Simulation summary

formula	symmetry	case	theory	remark	result	experimental value
MgGeN2	R-3m	-	GGA-PBEsol	-	electron effective mass 0.39 m_0	-
MgTa2O3N2	Cmcm, No. 63	-	r²SCAN with independent particles and HSE06's gap, at 589 nm	-	Δn at 589 nm (for hν < direct Eg) 0.536; refractive index at 589 nm (for photon energies below the direct gap) 2.45	-
Ga5BN6	R3, No. 146	-	r²SCAN	-	direction-averaged hole mass mh (harmonic mean) 0.588 m_0	-
Tl2SiS3	P-1, No. 2	-	r²SCAN	-	electron effective mass 0.56 m_0	-
alpha-GeTe	R3m	+1.5% biaxial strain in the (0001) plane	r²SCAN	-	calculated band-gap energy 0.68 eV	unstrained GeTe (R3m): optical gap 0.5 eV
NaSbF6	Fm-3m, No. 225	pressurized to 3 GPa	PBE0@PBE	-	calculated minimum direct band gap 8.650 eV	-
ZnO	-	-1% (0001) biaxial strain	GGA-PBEsol	-	volume per atom 11.7 A^3/atom	unstrained ZnO (P63mc): volume 11.90 Å³/atom (298 K, diffraction)
BiCrTeO6	P312	-	r²SCAN	-	ρ 6.96 g/cm3; cohesive energy 4.38 eV atom⁻¹	-
LuHgSeBr	Cmcm, No. 63	-	r²SCAN+D4	-	minimum splitting between the top two valence bands near the VBM 0.36 eV; effective hole mass mh* along the direction of smallest mass 0.26 m_0; separation ΔE between the top valence band and the next lower band at the hole band edge 1.12 eV; intralayer anisotropy factor of me* (largest/smallest) 2.8; lightest in-plane electron effective mass 0.46 m_0	-
ZrWAl6	P4/mmm, No. 123	-	r²SCAN	-	c33 272.2 GPa; c44 110.2 GPa; Hill-averaged Poisson ratio 0.194; polycrystalline longitudinal elastic wave velocity vl 6.849 km s⁻¹; polycrystalline transverse sound velocity 4.219 km s⁻¹; elastic Debye temperature θD 549.9 K	-
NaVTeO6	P3, No. 143	-	r²SCAN+U	-	ΔHf -1.77 eV atom⁻¹	-
Li2WO4·H2O	P2_1, No. 4	-	r²SCAN+rVV10	-	volume per atom 11.9 A^3/atom	-
La2NiGe	Amm2, No. 38	-	r²SCAN	-	ΔHf -0.62 eV atom⁻¹	-
ordered In0.5Ga0.5N	P3m1, No. 156	P3m1 ordering, 38% unlike pairs	MACE-MPA-0+D3(BJ) (machine-learned potential)	-	E_rel (reference: P3m1 ordering, 25% unlike pairs) -3.517 meV per atom	-
MoGeSi	P4/nmm, No. 129	-	r²SCAN	-	softest optical mode frequency at q = 0 (negative if unstable) 155.0 cm-1	-
γ-MoC	P-6m2	+1.5% uniaxial strain along [11-20], other dimensions held	GGA-PBEsol	-	D(E) averaged from about 0.2 eV below to about 0.2 eV above EF 0.213 states/eV per atom; mean magnitude of the group velocity on the Fermi surface 5.666 10⁵ m/s; Drude ħω_p (rms average over x, y and z) 4.236 eV; ρ0λ averaged over transport directions 16.30 10⁻¹⁶ Ω m²; E(ε) − E(0) 4.568 meV per atom; applied uniaxial stress (σ > 0 for tension) 9.324 GPa	-
Lu2ScIr2	R-3, No. 148	-	r²SCAN	-	magnetic moment per atom 0.00 μB/atom	-
YbCd2	P6_3/mmc, No. 194	-	isotropic Eliashberg theory in PBEsol	-	Tc (isotropic Migdal–Eliashberg) 0.0 K	-
PSI3	P2_1/m, No. 11	-	r²SCAN+D4	-	ρ 3.45 g/cm3; decomposition energy ΔEd (compound minus competing phases) 62 meV per atom	-
TlCuThSe3	Cmcm, No. 63	-	r²SCAN+rVV10	without LO-TO splitting	highest-frequency Γ mode without LO–TO splitting 210 cm-1	-
CaGaSnH	P3m1, No. 156	-	PET-OMAD-S (machine-learned potential)	-	bulk modulus 45 GPa	-
Ca2SbI	I41/amd	-	rev-vdW-DF2	-	ΔHf -1.31 eV atom⁻¹	-
ε-GaSe	-	nanosheet, 1 ML	PBE+D3(BJ)	-	energy of cleavage 0.30 J/m2	-
Te6O11Cl2	P2_1, No. 4	-	r²SCAN, of the electrons alone, at long wavelengths	-	birefringence δ 0.188; refractive index (RI) 2.144	-